Computed values

Q: What does HSE06 with spin–orbit coupling give for hole carriers in hexagonal Sr4Zn3F14 (space group P-62m, No. 189) (remark: The holes are so heavy that they may hop rather than move in bands, which the calculation assumes)?
A: The Seebeck coefficient (1e+18 cm⁻³ doping, 600 K) is 847 uV/K, the Seebeck coefficient (1e+19 cm⁻³ doping, 600 K) is 649 uV/K, the Seebeck coefficient (1e+20 cm⁻³ doping, 600 K) is 450 uV/K and the Seebeck coefficient (1e+21 cm⁻³ doping, 600 K) is 251 uV/K.

Task: estimate the PBEsol result for SrFeN (space group P4/nmm).
Answer: wavenumber of the lowest-lying optical phonon at the Brillouin zone centre (negative if imaginary) 70.00 cm^-1

Task: estimate the HSE06 result for the (10-10) surface of Hf2ZrC2N (space group P-3m1) (8.4 Å film).
Answer: vacuum work function 4.55 eV

Q: What does r2SCAN+U give for monoclinic Na4Ni3Sb2O10 (space group C2/m, No. 12)?
A: The B0 is 104 GPa.

Q: What does r2SCAN give for monoclinic PbSeO3 (space group P21/m, No. 11)?
A: The high-frequency relative permittivity is 4.34, the ε_ion is 25.8, the refractive index is 2.08, the optical birefringence is 0.128, the below-gap reflectance is 0.123 and the electronic polarizability is 10.0 Å³ per formula unit.
Measurements on PbSeO3 (P21/m) find a refractive index of 2.12 (mineral optics).

Task: estimate the r2SCAN result for Mg2CoSi2 (space group C2/m).
Answer: principal EFG component Vzz at the Co site -5.17 ×10²¹ V/m², η of the EFG at Co 0.26, unsigned quadrupole coupling constant (QCC) of Co 52.5 MHz and Co NQR frequency ν_NQR (highest line) 11.2 MHz

Task: estimate the r2SCAN+U result for orthorhombic TlAcMn2O6 (space group Imm2, No. 44).
Answer: absolute local spin moment on Mn including SOC 3.37 Bohr magnetons and total ms (with SOC) 7.59 μB per formula unit

Q: What does r2SCAN give for tetragonal SrO2 (space group I4/mmm, No. 139)?
A: The oxygen 2p occupation number per atom is 4.7 and the DOS-weighted average of E − E_VBM over occupied O 2p states is -3.16 eV.